{"formula": "N", "sg": "C2/m, #12", "case": "at 0.5 GPa", "xc": "DD-RSH-CAM", "theoretical VBM–CBM gap [eV]": 14.9, "experiment": "N2 (Pa-3): optical gap 8.5 eV (film, 6 K, VUV absorption)"}
{"formula": "srebrodolskite (Fe2Ca2O5)", "xc": "RPBE", "isotropic shear modulus [GPa]": 47.7, "Young's modulus (isotropic average) [GPa]": 125, "aggregate Poisson's ratio": 0.309, "elastic constant C11 [GPa]": 174, "elastic constant C12 [GPa]": 79.0, "elastic constant C13 [GPa]": 73.5}